Computed values

Crystal & Space group & Case & Theory & Remark & Result & observed \\
\hline
Fm-3m Xe(110) on R-3m RbTbS2(10-14) & - & - & r2SCAN+rVV10 & - & work of separation 0.126 J/m²; shortest distance across 3.65 Å; interface dipole -0.187 eV & - \\
alpha-iron disilicide & - & - & r2SCAN meta-GGA & - & formation energy -0.21 eV/atom & formation enthalpy = -77.8 kJ/mol (tetragonal) \\
CsMnGa2(PO4)3·2H2O & C2/c & - & r2SCAN+U & - & quadrupole coupling size (Mn) 32.3 MHz; highest NQR line (Mn) 9.57 MHz; field gradient Vzz (Ga) -1.79 ×10²¹ V/m²; field gradient's asymmetry (Ga) 0.53; quadrupole coupling size (Ga) 7.41 MHz; highest NQR line (Ga) 3.87 MHz & - \\
cubic ordered Cd$_{0.875}$Zn$_{0.125}$Te & F$\bar{4}$3m, No. 216 & nickel-for-zinc substitution & r2SCAN+rVV10 with HSE06 band edges & - & unpaired electrons (charge +1) 3; unpaired electrons (charge 0) 2; unpaired electrons (charge -1) 1 & - \\
tetragonal ordered LaIn$_{0.2}$Ga$_{0.8}$ & P4/mmm, No. 123 & - & r2SCAN meta-GGA & - & resistivity times mean free path along worst axis 41.6 ×10⁻¹⁶ Ω m² & - \\
orthorhombic AgGaSeTe & I2$_{1}$2$_{1}$2$_{1}$, No. 24 & - & PET-OMat-S (machine-learned potential) & - & mean lattice thermal conductivity at 300 K 0.746 W/(m K); mean lattice thermal conductivity at 300 K with a single isotope of each element 0.750 W/(m K) & - \\
orthorhombic Sr$_{2}$AuAl$_{3}$ & Fmmm, No. 69 & - & r2SCAN meta-GGA & - & nearest neighbours (Au–Al) 2.60 Å; nearest neighbours (Sr–Au) 3.39 Å; nearest neighbours (Sr–Al) 3.40 Å & - \\
monoclinic PdN$_{2}$F$_{2}$ & C2/m, No. 12 & - & r2SCAN+rVV10 & - & distance to the next valence band 0.34 eV & - \\
SrAuP & P-6m2 & - & HSE06 hybrid DFT & - & calculated band gap 0.00 eV & - \\
beta-HfB$_{2}$O$_{5}$ & - & - & r2SCAN meta-GGA & - & bulk modulus 240 GPa & bulk modulus = 223 GPa (single crystal, synchrotron single-crystal X-ray diffraction in a diamond anvil cell) \\
zinc-blende SiGe & F-43m & C on Si's site next to C on Si's site, an ordered alloy & r2SCAN meta-GGA & C_Si–C_Si can rearrange into a lower defect; C_Si(0) can rearrange into a lower defect & binding energy (positive if they attract) (C_Si(0) + C_Si(0) → C_Si–C_Si(0)) -0.16 eV & - \\
tetragonal SrCu$_{4}$In$_{2}$ & I4/mcm, No. 140 & - & r2SCAN meta-GGA & - & bulk modulus 77 GPa & - \\
NiCu2Zn & C2/m & - & r2SCAN meta-GGA & - & interband ε2 (3 eV) 9.6; interband ε2 (5 eV) 7.9 & - \\
tetragonal Mo$_{3}$GeSi$_{5}$ & P$\bar{4}$m2, No. 115 & - & r2SCAN meta-GGA & - & shear modulus 187.2 GPa; Young's modulus 433 GPa & - \\
Hg3CdS4 & I-42m & - & HSE06 hybrid DFT & - & calculated least direct gap 0.82 eV; calculated band gap with spin-orbit coupling 0.80 eV; calculated least direct gap with spin-orbit coupling 0.80 eV & - \\
monoclinic KCoBr$_{2}$F & P2$_{1}$/m, No. 11 & - & r2SCAN+U+rVV10 & - & distance to the next valence band of its spin 0.01 eV & - \\